Simulation summary

Compound, Space group, Case, Method, Result, lab value
Sr4Ti5P2O9, No. 123, -, "a learned potential, harmonic, on a structure that the potential relaxed and DFT didn't", upper edge divided by lower edge of the lowest-frequency gap in the phonon spectrum computed with a machine-learning force field (1 without a gap) 1; ZPE (MLIP) 56.1 meV atom⁻¹; vibrational entropy at 298 K from a machine-learning potential 444 J/(mol K), -
Cs2MnF5, No. 123, -, "PBEsol, harmonic", "ratio of upper to lower edge frequency of the lowest phonon band gap (PBEsol, 1 if no gap) 1.28; E_ZPE from PBEsol phonons 38.6 meV atom⁻¹; phonon entropy at 298 K calculated with the PBEsol functional 276.0 J/(mol K); isochoric heat capacity at T = 298 K from harmonic lattice dynamics (DFT-PBEsol) 177.6 J/(mol K)", -
B33 HfPt, Cmcm, -, "a learned potential, harmonic, on a structure that the potential relaxed and DFT didn't", upper edge divided by lower edge of the lowest-frequency gap in the phonon spectrum computed with a machine-learning force field (1 without a gap) 1; ZPE (MLIP) 21.4 meV atom⁻¹; vibrational entropy at 298 K from a machine-learning potential 83.0 J/(mol K), -
layered LiCoO2, R-3m, -, DFT (PBEsol), min. optical phonon freq. at Γ (imag. as negative) 247.3 cm-1; mean coefficient of linear thermal expansion at T = 300 K 11.30 ×10⁻⁶ K⁻¹; linear thermal expansivity normal to the c-axis at 300 K 7.974 ×10⁻⁶ K⁻¹; c-axis coefficient of thermal expansion (CTE) at 300 K 17.96 ×10⁻⁶ K⁻¹; average Grüneisen parameter at 300 K 1.388; Cp(300 K) 72.84 J/(mol K), "linear thermal expansion coefficient = 13 10⁻⁶/K (polycrystal, 95% dense, 323 to 673 K, dilatometry), heat capacity = 71.56 J/(mol K) (298.15 K, adiabatic calorimetry)"
cubic perovskite KNiF3, -, -, "r2SCAN+U, quasi-harmonic to first order, at constant pressure, with the electrons' part, if any", heat capacity at constant pressure at 300 K (r2SCAN+U) 112.0 J/(mol K), "heat capacity = 114.2 J/(mol K) (cubic perovskite, 298 K)"
TlInS2-II, -, -, DFT (PBEsol), 298.15 K entropy 163.96 J/(mol K), -
Nb3Ge2, No. 127, element: Ge, "a learned potential, harmonic, at constant volume, on a structure that the potential relaxed and DFT didn't", MLIP harmonic CV(298 K) 115.5 J/(mol K), -
KTb2CuS4, No. 63, -, "PBEsol, harmonic, at constant volume", isochoric heat capacity at T = 298 K from harmonic lattice dynamics (DFT-PBEsol) 185.6 J/(mol K), -
LiCu3, No. 221, -, PET-OMAD-S (machine-learned potential), mean coefficient of linear thermal expansion at T = 300 K 17.96 ×10⁻⁶ K⁻¹; average Grüneisen parameter at 300 K 1.753; Cp(300 K) 91.60 J/(mol K); 298.15 K entropy 113.92 J/(mol K), -
KCdAs, No. 194, element: K, "r2SCAN, harmonic", r2SCAN ratio of the top to the bottom of the first phonon gap (1 if gapless) 1.26; r2SCAN-calculated energy of zero-point motion 20.6 meV atom⁻¹; vibrational entropy S_vib at 298 K (r2SCAN) 132.6 J/(mol K); centroid of the K-projected phonon DOS calculated with r2SCAN 103 cm-1; potassium mean force constant ⟨F⟩ calculated with r2SCAN 26 N/m; r2SCAN rms vibrational amplitude of K per Cartesian direction at 0 K 0.0669 Å, -
K4BeSb2, No. 166, -, "r2SCAN+rVV10, quasi-harmonic to first order, at constant pressure", r2SCAN-calculated heat capacity Cp at 300 K 168.7 J/(mol K), -
CsBiSe2, No. 166, -, PET-OMAD-S (machine-learned potential), 298.15 K entropy 200.36 J/(mol K), -
Ni2SnP, No. 62, -, "PBEsol, quasi-harmonic to first order, at constant pressure, with the electrons' part, if any", constant-pressure heat capacity at 300 K calculated with PBEsol 93.2 J/(mol K), -
RbAgSe, No. 194, element: Ag, "PBEsol, harmonic, at constant volume", isochoric heat capacity at T = 298 K from harmonic lattice dynamics (DFT-PBEsol) 73.2 J/(mol K), -
Cs2CrO3, C2/c, -, "a learned potential, harmonic, on a structure that the potential relaxed and DFT didn't", upper edge divided by lower edge of the lowest-frequency gap in the phonon spectrum computed with a machine-learning force field (1 without a gap) 1.16; ZPE (MLIP) 51.2 meV atom⁻¹; vibrational entropy at 298 K from a machine-learning potential 178.8 J/(mol K), -
ZnGeN2, R-3m, -, PET-OMAD-S (machine-learned potential), 298.15 K entropy 78.60 J/(mol K), -
Cs2TlIrBr6, No. 225, element: Cs, "r2SCAN, harmonic, at constant volume", r2SCAN harmonic phonon heat capacity at 298 K 244 J/(mol K), -
KCaAsO3, No. 198, -, "a learned potential, quasi-harmonic to first order, at constant pressure, on a structure that the potential relaxed and DFT didn't", constant-pressure heat capacity at 300 K from a machine-learning potential 125.4 J/(mol K), -
Sr2AuAs, No. 225, element: Sr, "PBEsol, harmonic", "ratio of upper to lower edge frequency of the lowest phonon band gap (PBEsol, 1 if no gap) 1.2; E_ZPE from PBEsol phonons 17.1 meV atom⁻¹; phonon entropy at 298 K calculated with the PBEsol functional 192.0 J/(mol K); isochoric heat capacity at T = 298 K from harmonic lattice dynamics (DFT-PBEsol) 98.0 J/(mol K); average Sr vibrational frequency (PBEsol) 105 cm-1; 1D u_rms (Sr, 298 K, PBEsol) 0.109 Å", -
ThRhSb, No. 216, -, "r2SCAN, harmonic", "r2SCAN ratio of the top to the bottom of the first phonon gap (1 if gapless) 1; maximum phonon frequency (r2SCAN) 164 cm-1; min. optical phonon freq. at Γ (DFT-r2SCAN, neg. if imag.) 116 cm-1; r2SCAN harmonic phonon heat capacity at 298 K 72.9 J/(mol K); centroid of the Sb-projected phonon DOS calculated with r2SCAN 127 cm-1; r2SCAN rms vibrational amplitude of Sb per Cartesian direction at 298 K 0.076 Å", -
rock-salt CaS, -, -, DFT (LDA), mean coefficient of linear thermal expansion at T = 300 K 12.40 ×10⁻⁶ K⁻¹; average Grüneisen parameter at 300 K 1.435; Cp(300 K) 46.40 J/(mol K); 298.15 K entropy 53.82 J/(mol K), "linear thermal expansion coefficient = 17 10⁻⁶/K (rock salt, 298 K), heat capacity = 47.4 J/(mol K) (single crystal, 298 K), standard entropy = 56.5 J/(mol K) (B1, 298 K)"
MnFeCoSi, No. 216, -, "r2SCAN, quasi-harmonic to first order, at constant pressure, with the electrons' part, if any", r2SCAN-calculated heat capacity Cp at 300 K 90.0 J/(mol K), -
rock-salt YTe, No. 225, at: X, "r2SCAN+rVV10, harmonic, at constant volume", r2SCAN harmonic phonon heat capacity at 298 K 48.6 J/(mol K), -
HoRu2P2, No. 139, -, "PBEsol, quasi-harmonic to first order, at constant pressure", constant-pressure heat capacity at 300 K calculated with PBEsol 113.5 J/(mol K), -
CoSn-type NiIn, -, -, "PET-OMat, by thermodynamic integration", Tm (universal MLIP) 1113 K; heat of fusion by a universal potential 40.2 kJ/mol; volume change on melting (universal potential) 2.1 %, -
AuBe5-type ZrNi5, -, -, "PBEsol+DMFT at 600 K with a fixed double counting, paramagnetic", "band gap of the paramagnetic state from DMFT 0.0 eV; DMFT mass renormalization 1.7; linear specific-heat coefficient γ (DMFT, per f.u.) 31.7 mJ/(mol K²); largest equal-time local moment along one axis in DMFT 1.03 Bohr magnetons; maximum persistent local magnetic moment along one axis in the paramagnetic state (DMFT) 0.4 Bohr magnetons", "band gap = 0 eV (AuBe5 type, a metal, no gap), Sommerfeld coefficient = 34.5 mJ/(mol K²) (AuBe5 type)"
BaEu2SiO5, No. 140, -, "r2SCAN, quasi-harmonic to first order, at constant pressure, with the electrons' part, if any", r2SCAN-calculated heat capacity Cp at 300 K 184.5 J/(mol K), -
Y3Cu3Sb4, No. 220, -, "r2SCAN, harmonic", "vibrational entropy S_vib at 298 K (r2SCAN) 379 J/(mol K); ω_min at cell-doubling q-points (r2SCAN, negative if imaginary) 58 cm-1; ω_max(Γ) (r2SCAN, no LO-TO splitting) 204 cm-1; centre of gravity of the r²SCAN vibrational density of states 133 cm-1; r2SCAN-calculated energy of zero-point motion 24.8 meV atom⁻¹; largest imaginary phonon frequency (r2SCAN, given as negative, 0 if none) 0 cm-1", -
B2 HoHg, -, -, "PBEsol, quasi-harmonic to first order, at constant pressure", constant-pressure heat capacity at 300 K calculated with PBEsol 51.8 J/(mol K), -
Sc2Sn, Pnma, -, "a learned potential, harmonic, at constant volume, on a structure that the potential relaxed and DFT didn't", MLIP harmonic CV(298 K) 70.8 J/(mol K), -
Si, No. 10, -, "PBEsol, quasi-harmonic to first order, at constant pressure", constant-pressure heat capacity at 300 K calculated with PBEsol 20.2 J/(mol K), "Si (diamond, Fd-3m): heat capacity = 20 J/(mol K) (300 K)"
LiZn3, No. 194, -, DFT (PBEsol), mean coefficient of linear thermal expansion at T = 300 K 23.53 ×10⁻⁶ K⁻¹; average Grüneisen parameter at 300 K 1.789; Cp(300 K) 95.32 J/(mol K); 298.15 K entropy 129.16 J/(mol K), -